Formula	Space group	System	measured	Method	Remark	Result
CdAg2SiTe2Se2	No. 42	n-type carriers	-	r2SCAN + SOC	The undoped crystal's own electrons and holes change the coefficient by 10 μV/K or more up to 10¹⁸ per cm³ at 600 K and up to 10¹⁸ at 900 K, and the second set's often at heavier doping and lower temperature too. Those values hang on the gap, and on giving electrons and holes the same relaxation time. r2SCAN usually makes a gap too narrow. HSE06 gives these bands a gap of 0.91 eV	highest power factor over relaxation time (with a coefficient of at least 100 microvolt per K, 300 K) 1.2 ×10¹⁰ W/(m K² s); highest power factor over relaxation time (with a coefficient of at least 100 microvolt per K, 600 K) 4.0 ×10¹⁰ W/(m K² s); highest power factor over relaxation time (with a coefficient of at least 100 microvolt per K, 900 K) 16 ×10¹⁰ W/(m K² s)
Ga2Sb4N3P3	No. 156	-	-	r2SCAN+rVV10	doubtful: it includes the strain energy of another functional's geometry	formation energy 0.24 eV per atom
intermetallic NbRhIr4	No. 65	-	-	r2SCAN	-	mean Bader charge (Nb) 1.64 e; mean Bader charge (Rh) -0.26 e; mean Bader charge (Ir) -0.35 e
LaAgGe2S6	C2/c	-	-	r2SCAN	-	energy above hull 86 meV/atom; cohesive energy 4.07 eV/atom; density 4.02 g/cm³
Sc2C3N6	No. 167	Sc interstitial (Sc_i)	-	r2SCAN with HSE06 band edges	further charges may be stable	emission width at 300 K (hole capture at charge +2) 0.54 eV
C2H3AgN3O4Re	No. 2	-	-	r2SCAN+rVV10	-	mean Bader charge (Ag) 0.68 e; mean Bader charge (Re) 2.90 e; mean Bader charge (C) 1.10 e; mean Bader charge (O) -0.95 e; mean Bader charge (N) -0.98 e; mean Bader charge (H) 0.32 e
tetragonal TiBaO3	-	N-on-O substitution (NO), direct coordinates 0.5 0 0.52, Wyckoff symbol 2c	-	r2SCAN with HSE06 band edges	By its imaginary polar vibration the perfect crystal would distort at 0 K, and these numbers are for the undistorted form	zero phonon line (electron capture at charge 0) 1.84 eV; relaxation energy (electron capture at charge 0) 1.03 eV; mean phonon energy (electron capture at charge 0) 59 meV; lower bound on the Huang Rhys factor (electron capture at charge 0) 17.6; classical barrier to nonradiative capture (electron capture at charge 0) 0.16 eV; emission peak if radiative (electron capture at charge 0) 0.81 eV
MgCd5ZnTe7	R3m	Se substituting for Te (site 5 of 7), 1 in 21	-	HSE06	doubtful: it includes the strain energy of another functional's geometry	substitution energy -0.40 eV
CdN4H12B6O10	No. 43	-	-	HSE06	-	theoretical layer band gap 4.07 eV
AgNb0.5Ta0.5O3/LaSc0.25Al0.75O3 heterojunction, coherently strained to (001)-oriented LaGaO3	-	-	-	a dielectric-dependent hybrid + SOC	this method failed a lab check: barrier for electrons	electron barrier from the first layer into the second 2.714 eV
Y3PdCu2	Cmmm	-	-	r2SCAN	-	elastic constant (C11) 125 GPa; elastic constant (C12) 58.8 GPa; elastic constant (C13) 57.8 GPa; elastic constant (C22) 127 GPa; elastic constant (C23) 57.7 GPa; elastic constant (C33) 129 GPa
Pb7SSe5Te	R3m	+3% uniaxial strain along [0001]	-	r2SCAN	-	volume 30.1 Å³ per atom
Zn2SiO4 phase III	-	hole carriers	-	r2SCAN + SOC	-	highest power factor over relaxation time (300 K) 13 ×10¹⁰ W/(m K² s); highest power factor over relaxation time (600 K) 25 ×10¹⁰ W/(m K² s); highest power factor over relaxation time (900 K) 29 ×10¹⁰ W/(m K² s)
Ni3OF5	No. 4	-	-	r2SCAN+U	-	energy above hull 68 meV/atom; density 4.80 g/cm³
olivine-type GaYCaO4	-	-	-	r2SCAN	-	hole mass (along b) 1.6 m_e; hole mass (along a) 5.2 m_e; hole mass (along c) 5.7 m_e
SrAsH	No. 160	-	-	r2SCAN	-	bulk over shear modulus 1.57; longitudinal sound speed 4.09 km/s; transverse sound speed 2.40 km/s; mean sound speed 2.66 km/s; Debye temperature 281 K; minimum lattice thermal conductivity 0.62 W/(m K)
Rb2HOCl	No. 11	-	-	PBEsol	-	lowest optical phonon at the zone centre (negative if imaginary) 39.28 cm⁻¹; mean electronic relative permittivity 2.490; long-wavelength refractive index (mean over directions) 1.578
intermetallic PdPt2Ag6	No. 12	-	-	r2SCAN	-	interband ε2 (0.5 eV) 55; interband ε2 (0.75 eV) 30; interband ε2 (1 eV) 24; interband ε2 (1.25 eV) 21; interband ε2 (1.5 eV) 16; interband ε2 (2 eV) 16
intermetallic MgY3Rh8	No. 8	neutral Rh vacancy (VRh) (site 1 of 4), 36-atom supercell, elemental reference states	-	r2SCAN	-	formation energy 1.92 eV
barium manganese nitride Ba3Mn3N5	No. 2	-	-	r2SCAN	-	formation energy -0.71 eV per atom
intermetallic V4Cr	No. 87	-	-	PBEsol	-	lowest optical phonon at the zone centre (negative if imaginary) 206.1 cm⁻¹
intermetallic Mg6Rh2Au	No. 164	-	-	r2SCAN	-	permittivity at 633 nm (ε1) -3.2; permittivity at 633 nm (ε2) 14
mercury cadmium telluride HgCdTe2	No. 160	-	-	r2SCAN+rVV10	-	lattice thermal conductivity in its best direction at 300 K by the Boltzmann equation in r2SCAN 1.14 W/(m K)
barium platinum germanide BaPtGe3	No. 107	-	volume = 21.31 Å³/atom (293 K, diffraction)	r2SCAN	-	volume 21.7 Å³ per atom